DFT results

HSE06 predicts that Fe2NiSn (F-43m) has a computed E_gap of 0.00 eV.
r²SCAN gives Al2W3N6 (P63/mcm) a computed E_gap of 0.50 eV.
r²SCAN predicts that Sn4CuRhCa2 (Amm2) has a computed E_gap of 0.00 eV.
r²SCAN predicts that SnAg2SrSi (I4mm) (on the lattice of SrMg2SnSi) has a computed E_gap of 0.00 eV.
HSE06+D3(BJ) gives an atomically thin sheet of Sn2Pt3SeS9 (Cm) (2 layers) a computed E_gap of 1.85 eV.
LAK gives Al2PdIr2FeTi2 (P-4m2) a computed E_gap of 0.00 eV.
HSE06 predicts that Ni2Te (Cmcm) (+1.5% biaxial strain in the (010) plane, other dimensions held) has a computed E_gap of 0.00 eV.
WC predicts that AlIn2N3 (P3m1) (-1.5% uniaxial strain along [0001], other dimensions held) has a computed E_gap of 0.38 eV.
HSE06 predicts that Rb2Ge3Br8 (C2/m) has a computed E_gap of 3.42 eV.
HSE06 predicts that NpAg3O4 (Fmmm) (remark: doubtful) has a computed E_gap of 1.17 eV.
SCAN0 predicts that tetragonal lanthanum vanadate has a computed E_gap of 5.57 eV. In the lab, LaVO4 (monoclinic monazite, P21/c) shows a band gap of 3.5 eV (powder).
r2SCAN+rVV10 gives C4Cl4S3 (P-1) (-0.75% biaxial strain in the (001) plane) a computed E_gap of 1.93 eV.